Simulation summary

Crystal, Space group, System, Method, Remark, Result, expt.
GeCO4, "I-4, No. 82", -, MACE-MPA-0 (machine-learned potential), -, lowest optical phonon frequency at Γ (imaginary shown as negative) 174.3 cm^-1, -
GaOCl, Pmmn, -, r²SCAN+rVV10 shifted to the HSE06 gap, -, static refractive index n(0) 1.86; electronic part of the relative permittivity (εel) 3.45; index of refraction n for 589 nm light 1.88; long-wavelength birefringence 0.126; birefringence at 589 nm 0.135; νd 45, -
molybdenum germanide Mo5Ge3, "P6_3/mcm, No. 193", -, vdW-DF-cx, -, formation enthalpy -0.05 eV/atom, -
La4AgIn3, P4/mmm, -, r²SCAN, -, ⟨V_Bader⟩(La) 26.1 Å3; ⟨V_Bader⟩(Ag) 30.1 Å3; ⟨V_Bader⟩(In) 35.4 Å3, -
C6H6KNaO7, "P-1, No. 2", -, r²SCAN+rVV10, -, energy offset between the first and second valence bands 0.02 eV, -
La4BiAsTe2, P2/m, -, r²SCAN+rVV10, -, magnitude of e²qQ/h at the As site 6.74 MHz; highest nuclear quadrupole resonance frequency of arsenic 3.46 MHz, -
Ba4Zn3Fe2Si3O16, "P2_1, No. 4", -, HSE, -, theoretical band gap Eg 3.16 eV, -
cesium actinium oxide Cs3AcO3, "Imma, No. 74", -, r²SCAN+rVV10, -, formation enthalpy -2.07 eV/atom, -
Ti-Au compound Ti2Au, "I4/mmm, No. 139", -, r²SCAN, -, theoretical band-gap energy (incl. SOC) 0.00 eV, -
strontium platinum bismuth nitride Sr2PtBiN, "P4/mmm, No. 123", -, r²SCAN+rVV10, -, magnitude of e²qQ/h at the Bi site 743 MHz; highest nuclear quadrupole resonance frequency of bismuth 124 MHz; principal component of the electric field gradient at the nitrogen site -2.55 ×10²¹ V/m²; EFG asymmetry (N) 0.00; magnitude of e²qQ/h at the N site 1.26 MHz; highest nuclear quadrupole resonance frequency of nitrogen 0.947 MHz, -
La2PdS3, C2/c, electrons, r²SCAN with spin–orbit coupling, -, thermopower at 300 K for a doping level of 1e+18 cm⁻³ -370 μV K⁻¹; thermopower at 300 K for a doping level of 1e+19 cm⁻³ -183 μV K⁻¹; thermopower at 300 K for a doping level of 1e+20 cm⁻³ -55 μV K⁻¹, -
V3(P2O7)2, P21/c, -, r²SCAN+U, -, G 47 GPa; Young's modulus E 117 GPa, -
Co3Ni2, P4/mmm, -, vdW-DF-cx, doubtful: it includes the strain energy of another functional's geometry, formation enthalpy 0.01 eV/atom, -
V2Se9, C2/c, -, r²SCAN+rVV10, -, axial strain εa (%) at a volume strain of 1% 0.24; Δb/b (%) per 1% ΔV/V 0.49; percent c-axis strain at 1% volumetric strain 0.30, -
C17H19NO2, "P-1, No. 2", -, r²SCAN+rVV10, -, average C Bader charge 0.16 e; average H Bader charge 0.04 e; average O Bader charge -1.15 e; average N Bader charge -1.31 e, -
Zr4Pd4Cu4Ga2AlIn, "I-42m, No. 121", -, BEEF-vdW, -, DOS near EF (about ±0.4 eV) 0.422 states/eV per atom, -
Ba4Te3S, "Pmmm, No. 47", -, r²SCAN+rVV10, -, atomic volume 40.6 Å³/atom, -
α-Sb2Te3, -, -, BEEF-vdW, -, formation enthalpy -0.11 eV/atom, "formation enthalpy -56.5 kJ/mol, or -0.117 eV/atom (rhombohedral, 298 K)"
Al0.51Si0.49OxNy glass (N/(N+O) = 0.43), -, -, r²SCAN+rVV10, a learned potential made the glass; this method failed its lab check; its conductivities tend to be low, "thermal conductivity (Allen-Feldman, 100 K) 0.503 W/(m·K); thermal conductivity (Allen-Feldman, 150 K) 0.790 W/(m·K); thermal conductivity (Allen-Feldman, 200 K) 1.01 W/(m·K); thermal conductivity (Allen-Feldman, 250 K) 1.17 W/(m·K); thermal conductivity (Allen-Feldman, 400 K) 1.45 W/(m·K); thermal conductivity (Allen-Feldman, 500 K) 1.55 W/(m·K)", -
CdBe3Se3Te, "R3m, No. 160", -, GGA-PBEsol, -, lowest optical phonon frequency at Γ (imaginary shown as negative) 72.88 cm^-1; mean high-frequency relative permittivity 6.990; long-wavelength refractive index n∞ averaged over polarisation directions 2.644, -
La2CrSbO7, "Imma, No. 74", Sb-121 Mossbauer data, r²SCAN, -, Sb isomer shift δ (vs. InSb) 7.64 mm/s; eQV_zz(Sb) -5.09 mm/s; principal component of the electric field gradient at the antimony site 11.6 ×10²¹ V/m²; EFG asymmetry (Sb) 0.19, -
Cu-Ga compound CuGa6, "Cmcm, No. 63", -, r²SCAN, -, principal component of the electric field gradient at the copper site 0.96 ×10²¹ V/m²; EFG asymmetry (Cu) 0.85; magnitude of e²qQ/h at the Cu site 5.10 MHz; highest nuclear quadrupole resonance frequency of copper 2.84 MHz, -
Ca2MgPt2, C2/c, -, r²SCAN, -, N(EF) with SOC 0.36 per eV per atom; atomization energy per atom with SOC 4.13 eV/atom, -
C6H6N2O2, "Pna2_1, No. 33", under an applied pressure of 2 GPa, rVV10, without LO-TO splitting, top zone-centre optical mode 3344 cm^-1, -
silver copper sulfide AgCuS, "Cmcm, No. 63", Cu monovacancy, r²SCAN with HSE06 band edges, -, (0/−) thermodynamic transition level above the valence band edge 0.04 eV; (0/−) thermodynamic transition level below the conduction band edge 0.98 eV, -
VTi2Si3C6, P3m1, -1% uniaxial strain along [11-20], optB88-vdW, -, DOS near EF (about ±0.4 eV) 0.303 states/eV per atom, -
strontium hafnium oxide Sr2Hf7O16, "R-3, No. 148", -, r²SCAN, -, Hf 5d electron count per atom (filled states) 1.7; barycentre of the filled part of the Hf 5d band referenced to the valence band edge Ev -3.14 eV; O 2p electron count per atom (filled states) 5.0; barycentre of the filled part of the O 2p band referenced to the valence band edge Ev -2.09 eV, -
thallium calcium plutonium telluride Tl3CaPu2Te6, "C2/m, No. 12", -, r²SCAN+rVV10, -, N(EF) with SOC 0.37 per eV per atom, -
La3Pt2Sn7, Cmmm, -, r²SCAN, -, "ħω_p (intraband, unscreened) 3.35 eV; minimum unscreened plasma energy over polarizations 2.22 eV; lowest plasmon excitation energy 12.89 eV; LSPR quality factor −ε′/ε″ (λ = 633 nm) 0.12; solar absorptance at zero transmittance 40 %; visible transmittance T_vis at a film thickness of 10 nm 21 %", -
Ba-Pt-Cu-Ga compound BaPtCuGa5, "Imm2, No. 44", -, r²SCAN, -, Im ε_inter at ħω = 0.5 eV 56; Im ε_inter at ħω = 0.75 eV 49; Im ε_inter at ħω = 1 eV 48; Im ε_inter at ħω = 1.25 eV 40; Im ε_inter at ħω = 1.5 eV 30; Im ε_inter at ħω = 2 eV 24, -
InAl5N3As3, "Cm, No. 8", -, r²SCAN+SOC, -, theoretical gap between the highest occupied and lowest unoccupied levels 0.137 eV, -
PbSiO3, "P2/c, No. 13", -, optB88-vdW, -, lattice constant a 11.243 Å; lattice parameter b 7.075 Å; c 13.054 Å; β 119.43 degrees, "a = 11.195, b = 7.037 Å (single crystal, single-crystal X-ray diffraction, on the paper's own axes)"